Compound & Symmetry & System & Theory & Volume [Å³/atom] & measured \\
\hline
Na4AlHfSi2O8(PO4) & Cc & - & PBE0 & 12.2 & - \\
Mn$_{3}$Ge & Pm-3n, cubic & - & rev-vdW-DF2 & 11.4 & - \\
CsTlThTe$_{3}$ & P2$_{1}$/m, monoclinic & - & r²SCAN+rVV10 & 41.3 & - \\
MnGa2O4 & I-4 & - & LDA & 13.1 & - \\
La2SnAs4 & P-4m2 & - & r²SCAN+rVV10 & 26.1 & - \\
Ti$_{4}$O$_{5}$ & I4/m, tetragonal & ε_[001] = +2%, uniaxial & HSE12s & 9.9 & - \\
Sr$_{2}$Ni$_{4}$InAs$_{3}$ & P-4m2, tetragonal & - & r2SCAN & 17.9 & - \\
AlB$_{2}$N$_{3}$ & I-4m2, tetragonal & - & PET-MAD-S 1.6 (machine-learned potential) & 7.3 & - \\
Cs2PIBr6 & Fm-3m & - & r²SCAN+rVV10 & 36.0 & - \\
La$_{2}$Au$_{4}$AlGe$_{3}$ & P-4m2, tetragonal & - & r2SCAN & 20.9 & - \\
BiNiIO6 & P-31c & - & r²SCAN+U & 12.9 & - \\
ordered In$_{0.25}$Al$_{0.75}$P$_{0.75}$Sb$_{0.25}$ & Pmm2, orthorhombic & ε_[001] = +1%, uniaxial & r2SCAN & 23.9 & - \\
Nd$_{5}$Co$_{7}$BH$_{9}$ & P4/nmm, tetragonal & - & r2SCAN & 12.9 & - \\
BaCdTiSe4 & P21/m & - & r2SCAN & 29.4 & - \\
ilmenite-type KSbO$_{3}$ & - & - & r2SCAN & 15.4 & volume = 15.11 Å³/atom (diffraction) \\
Pb$_{5}$C$_{2}$Ge$_{3}$ & R3m, rhombohedral & - & PBEsol & 26.1 & - \\
CsNa$_{2}$I$_{3}$ & P-3m1, trigonal & - & rSCAN & 40.7 & - \\
Mg2VI6 & C2/m & - & MACE-MPA-0+D3(BJ) (machine-learned potential) & 33.5 & - \\
Ba4P2O & Cmce & - & optB88-vdW & 32.0 & - \\
Co$_{3}$Pt$_{5}$ & P4/mmm, tetragonal & - & r2SCAN & 13.9 & - \\
WRuSiGe3 & Amm2 & - & r2SCAN & 14.6 & - \\
CaZnH$_{4}$ & Cmcm, orthorhombic & - & r2SCAN & 12.1 & - \\
Ba$_{3}$Sb$_{2}$P$_{4}$ & P2$_{1}$/c, monoclinic & - & r2SCAN & 30.8 & - \\
Hg$_{8}$Cd$_{7}$PdO$_{16}$ & P-1, triclinic & - & HSE06 & 16.5 & - \\